First-principles data

r2SCAN predicts that monoclinic BaMg$_9$Ag$_3$ (C2/m) has an incompressibility of 43 GPa.
r2SCAN gives tetragonal Os$_4$Al (I4/m) a calculated electronic band gap of 0.0 eV.
r2SCAN predicts that orthorhombic MnSnSb (Fmmm) has a mean Bader atomic volume of manganese of 13.8 Å3, a mean Bader atomic volume of tin of 24.7 Å3 and a mean Bader atomic volume of antimony of 26.4 Å3.
r²SCAN+rVV10 predicts that NH4I (P4/nmm) has a phonon free energy F$_{ph}$(50 K) of 229 meV atom⁻¹, a phonon free energy F$_{ph}$(100 K) of 226 meV atom⁻¹, a phonon free energy F$_{ph}$(200 K) of 215 meV atom⁻¹, a phonon free energy F$_{ph}$(298 K) of 199 meV atom⁻¹, a phonon free energy F$_{ph}$(600 K) of 127 meV atom⁻¹ and a phonon free energy F$_{ph}$(1000 K) of -4 meV atom⁻¹.
SevenNet-0 (machine-learned potential) predicts that tetragonal In$_5$NSb$_4$ (I$\bar{4}$) (remark: without LO-TO splitting) has a top zone-centre optical mode of 346 1/cm.
r2SCAN gives a (120)-oriented orthorhombic Cs$_3$AuGe$_4$ surface (Pmmn) a surface energy σ of 0.3 J m-2.
r²SCAN + SOC predicts that monoclinic Cd$_2$Zn$_2$Te$_3$Se (C2) has a SO split-off energy of 0.74 eV, a magnitude of the valence-band spin splitting of 0.00 meV, a magnitude of the conduction-band spin splitting of 0.00 meV and a k-linear conduction-band spin-splitting coefficient of 0.05 eV Å.
r²SCAN+SOC gives Au5Ag2Cu (C2/m) an electronic density of states near the Fermi level (within about 0.4 eV) of 0.288 states/eV per atom.
r2SCAN gives the (001) surface of ZnSeO3 (Pbca) (ending in O over Zn) a filled surface-state level above E$_v$ of 0.23 eV, a depth of empty surface states below the conduction band minimum of 0.17 eV and a direction-averaged surface stress (tensile positive) of -0.3 N/m.
PBEsol predicts that tetragonal Rh$_4$Ni (I4/m) has an electronic density of states near the Fermi level (within about 0.2 eV) of 1.494 states/eV per atom.
PBEsol gives a (10$\bar{1}$1)-oriented rhombohedral Co$_3$Cu$_2$ surface (R$\bar{3}$m) (slab thickness = 6.4 Å) an electron work function of 4.6 eV.
DD-r²SCANH with spin-orbit coupling gives rhombohedral Cs$_3$As$_4$P$_3$ (R3) an E$_g$^dir − E$_g$ (DD-r2SCANH) of 0.02 eV.
HSE06 predicts that Ba2NbWN5 (Cmc21, #36) has a calculated electronic band gap of 2.8 eV.
r2SCAN gives tetragonal Sc$_2$MgAg (P4mm) a highest spin moment in any atom-centred sphere of 0.49 μB.
r2SCAN gives orthorhombic ZrNbAl (Cmmm) a density ρ of 6.26 g/cm³, an energy relative to the most stable decomposition products of 66 meV atom⁻¹, an atomisation energy per atom of 5.56 eV per atom and a density of states at the Fermi energy of 0.98 per eV per atom.
r2SCAN gives cubic ZrMnCoSn (F$\bar{4}$3m) (remark: doubtful: the cells may be in different spin or electronic states, so their differences needn't come from the stated change) a ΔE$_f$ of -0.1 eV per atom.
r2SCAN predicts that trigonal MgGeSe$_2$ (P$\bar{3}$m1) has an electron eff. mass (ab plane) of 0.15 m_e and a conduction-band effective mass along c of 0.45 m_e.
r²SCAN with HSE06 band edges predicts that Ti$_2$AlN on top of GaN(000$\bar{1}$) (remark: this method failed its lab check) has an E$_c$ − E$_F$ at the interface of -0.10 eV and an E$_F$ − E$_v$ at the interface of 3.25 eV.
r2SCAN predicts that Te substituting for Sb in Sr2SbBr (R-3m) (1 in 7) (remark: doubtful) has an energy of substitution of -0.8 eV.
r²SCAN with HSE06 band edges gives a strontium antisite on the bismuth site (Sr$_{\mathrm{Bi}}$) in monoclinic Sr$_2$Bi$_2$O$_2$Se$_3$ (C2/m) (under the most favorable growth conditions for the defect) an E$_f$(q = 0, E$_F$ = E$_{VBM}$) of 0.94 eV and an E$_f$(q = -1, E$_F$ = E$_{VBM}$) of 0.94 eV.
HSE06 predicts that a (001)-oriented monoclinic IrPdSi$_2$ surface (P2$_1$/m) (slab thickness = 12.1 Å) has an electron work function of 4.7 eV.
r2SCAN gives trigonal Mg$_2$HfRh$_3$ (P$\bar{3}$m1) (remark: metallic, and in good metals electrons carry most of the heat) a Pugh's ratio B/G of 2.06, a longitudinal speed of sound of 5.13 km/s, a shear-wave speed c$_s$ of 2.79 km/s, an average sound velocity of 3.11 km/s, a Debye temperature (Θ$_D$) of 371 K and a minimum lattice contribution to the thermal conductivity of 0.96 W/m-K.
r2SCAN gives the 193Ir Mössbauer parameters of tetragonal Y$_2$Co$_3$IrP$_4$ (P$\bar{4}$m2) an Ir Mössbauer isomer shift with respect to iridium metal of -0.31 mm/s.
r2SCAN predicts that orthorhombic Ca$_3$CrN$_3$ (Cmcm) has a Cr 3d orbital occupancy per atom of 4.6, a band center ε_3d − E$_{VBM}$ of occupied Cr states of -2.83 eV, a N 2p orbital occupancy per atom of 4.5 and a band center ε_2p − E$_{VBM}$ of occupied N states of -3.35 eV.
HSE06 gives a (011)-oriented monoclinic K$_3$Zr(SO$_4$)F$_5$·H$_2$O surface (P2$_1$/c) (outermost layer H, subsurface K$_2$F$_2$ (out of K$_2$O$_2$F$_3$), F (out of FH), O, a half-occupied layer of Zr$_2$H$_2$, F, K, H (out of FH), O$_2$F (out of K$_2$O$_2$F$_3$), FH and O, from the bulk band edges) a surface ionization potential of 7.1 eV.
HSE06 predicts that SrMoO3 (C2/m) has a max abs(m) in Mo atomic spheres of 0.96 μB.
r2SCAN predicts that trigonal TiMnFe$_4$ (P3m1) has a shear modulus of 51 GPa and a Young modulus of 131 GPa.
r2SCAN gives orthorhombic BiCuPtSe$_3$ (P2$_1$2$_1$2$_1$) a band center ε_5d − E$_{VBM}$ of occupied Pt states of -3.33 eV, a Se 4p orbital occupancy per atom of 4.5 and a band center ε_4p − E$_{VBM}$ of occupied Se states of -3.56 eV.
PBEsol predicts that hexagonal InGaBP$_3$ (P6$_3$mc) ((0001)-plane biaxial strain: -1%) has a strain energy of 2.051 meV atom⁻¹ and an average of the two in-plane principal stresses (tension taken as positive) of -1.690 GPa.
r²SCAN with HSE06 band edges predicts that selenium-site nitrogen (N$_{\mathrm{Se}}$) in orthorhombic Ta$_2$Pt$_3$Se$_8$ (Pbam) (4g site at (0.03, 0.84, 0), under growth conditions most favorable to the defect) has an E$_f$(q = +1, E$_F$ = E$_{VBM}$) of 2.63 eV and an E$_f$(q = -1, E$_F$ = E$_{VBM}$) of 3.09 eV.
HSE06 + SOC gives electrons in beta-PtO2 (Pnnm) a thermopower S with 1e+18 carriers/cm³ at room temperature of -730 μV/K, a thermopower S with 1e+19 carriers/cm³ at room temperature of -532 μV/K, a thermopower S with 1e+20 carriers/cm³ at room temperature of -335 μV/K and a thermopower S with 1e+21 carriers/cm³ at room temperature of -146 μV/K.
HSE06 gives Fe2NiSi (Imm2) a magnetic moment of 1.5 μB per atom. Experimentally, Fe2NiSi (inverse Heusler, Hg2CuTi type, F-43m) has a saturation moment per atom of 1.025 μB (SQUID magnetometry).